compound; symmetry; case; method; remark; result; measured
orthorhombic In2 N1 P1; #26; -; HSE06 hybrid DFT; -; theoretical band gap 0.25 eV; -
ZnFeGeO4; P4122; -; r2SCAN+U; -; "mean Bader charge (Zn) 1.35 e; mean Bader charge (Fe) 1.45 e; mean Bader charge (Ge) 2.50 e; mean Bader charge (O) -1.33 e"; -
Sr2CaO3; P-3m1; (10-10) surface, 9.2 Å film; HSE06 hybrid DFT; -; surface energy 1.62 J/m²; -
monoclinic Mn2 Nb2 O7; #12; -; r2SCAN+U; -; mean electron effective mass 3.00 electron masses; -
monoclinic Ca3 Ge1 O8 Sr3; #12; -; r2SCAN meta-GGA; doubtful; hole mass (harmonic mean over directions) 1.184 m_e; -
tetragonal Co2 Ge2 U1; #139; -; r2SCAN meta-GGA; -; "absorption of a small sphere in water (400 to 700 nm) 17 μm²/μm³; absorption of a small sphere in water (700 to 1350 nm) 6.5 μm²/μm³"; -
orthorhombic Ga4 Ti3; #71; -; SevenNet-l3i5 (machine-learned potential); -; lowest optical phonon at the zone centre (negative if imaginary) 42.82 cm⁻¹; -
Cu5Au; Amm2; -; r2SCAN meta-GGA; -; mean interband ε2 from 800 to 2500 nm 14; -
tetragonal Ca1 Cu4 Zn2 (101) surface; #139; 11.7-Å-thick slab; DFT (PBEsol); -; theoretical band gap 0.00 eV; -
monoclinic C12H19N3O4; #7; -; r2SCAN+rVV10; -; "energy above hull 209 meV/atom; cohesive energy 4.55 eV/atom; density 1.37 g/cm³"; -
La2Zr2O7; C2/m; Nb on Zr's site; r2SCAN with HSE06 band edges; -; transition level above valence band (0/-1) 5.20 eV; -
cubic MgTe2(100)/tetragonal SrO2(001); -; -; r2SCAN+rVV10 with HSE06 band edges; -; "valence offset (film less substrate) 0.79 eV; conduction offset (film less substrate) -2.17 eV"; -
Mg7Zn2Al2; C2/m; -; r2SCAN meta-GGA; -; "interband ε2 (0.5 eV) 152; interband ε2 (0.75 eV) 120; interband ε2 (1 eV) 89; interband ε2 (1.25 eV) 62; interband ε2 (1.5 eV) 38; interband ε2 (2 eV) 17"; -
MgZr2Ir5B2; P4/mbm; -; r2SCAN meta-GGA; -; "colour CIELAB (L*) 78; colour CIELAB (a*) -1; colour CIELAB (b*) 3; colour CIELAB (C*) 3"; -
tetragonal Cm4SiS3; #139; -; HSE06 hybrid DFT; -; theoretical band gap 0.00 eV; -
YAl3N4; Cm; -; HSE06 hybrid DFT; -; "electronic permittivity 4.82; refractive index 2.20; birefringence 0.066; reflectance below the gap 0.140; electronic polarisability 13.1 Å³ per formula unit"; -
monoclinic Br6 Cs2 K1 Tl3; #12; -; r2SCAN+rVV10; -; "mean Bader basin volume (Cs) 37.2 Å³; mean Bader basin volume (K) 22.6 Å³; mean Bader basin volume (Tl) 33.5 Å³; mean Bader basin volume (Br) 42.3 Å³"; -
KP2TeO8; P-3; -; r2SCAN meta-GGA; -; "mean Bader charge (K) 0.92 e; mean Bader charge (P) 3.85 e; mean Bader charge (Te) 2.96 e; mean Bader charge (O) -1.45 e"; -
triclinic F1 Se2; #1; -; r2SCAN+rVV10; -; isochoric specific heat at 298 K 0.389 J/(g K); -
Na/AlSb(001) interface; -; -; r2SCAN with HSE06 band edges; "this method failed a lab check: a barrier's change between two contacts on one III–V crystal; this method failed a lab check: a barrier's change between two nitrides or other such compounds on Si or Ge"; "electron barrier 0.874 eV; hole barrier 0.697 eV"; -
orthorhombic Ag2SO4; #70; -; r2SCAN meta-GGA; -; volume 13.7 Å³ per atom; volume = 13.40 Å³/atom (diffraction)
Sc2RuC2; P4/mbm; -; r2SCAN meta-GGA; -; "absorption of a small sphere in water (400 to 700 nm) 13 μm²/μm³; absorption of a small sphere in water (700 to 1350 nm) 3.9 μm²/μm³"; -
Zr2InN; P63/mmc; P substituting for N, 25% P; LDA+SOC; -; density of states within about 0.4 eV of the Fermi level 0.447 states/eV per atom; -
orthorhombic Ca2 Cu1 Ir1; #38; -; r2SCAN meta-GGA; -; theoretical band gap with spin-orbit coupling 0.00 eV; -